Computed values

monoclinic Ag2SiSe3 (P21/c), fixed Ag2SiS3 cell; HSE06 hybrid DFT; calculated VBM–CBM gap: 1.75 eV
cubic RbNaMnH6 (F-43m); DFT (PBEsol); calculated VBM–CBM gap: 2.25 eV
rhombohedral Mg5Se4Te (R3m); r2SCANh+SOC; calculated VBM–CBM gap: 2.38 eV
orthorhombic KRbLi2I4 (Amm2); DD-r2SCANH; calculated VBM–CBM gap: 6.34 eV
trigonal CuSBr (P-3m1); HSE06 hybrid DFT; calculated VBM–CBM gap: 0.00 eV
hexagonal SrHf3N4 (P63/mmc); HSE06 hybrid DFT; calculated VBM–CBM gap: 0.00 eV
cubic ZnAlCr4S8 (F-43m); HSE06 hybrid DFT; calculated VBM–CBM gap: 0.00 eV
triclinic C20H22N4O6S2 (P-1); HSE06 hybrid DFT; calculated VBM–CBM gap: 3.12 eV
rhombohedral Y2CS (R-3m); HSE06 hybrid DFT; calculated VBM–CBM gap: 0.43 eV
sillenite-type Bi12SiO20; HSE06 hybrid DFT; calculated VBM–CBM gap: 3.68 eV; vs measured: band gap = 3.25 eV (300 K, photocurrent excitation)
orthorhombic LaGaO3 (Pnma); PBE0; calculated VBM–CBM gap: 6.19 eV; vs measured: band gap = 4.4 eV
rhombohedral In2Ta3S6 (R32); r2SCAN meta-GGA; calculated VBM–CBM gap: 0.00 eV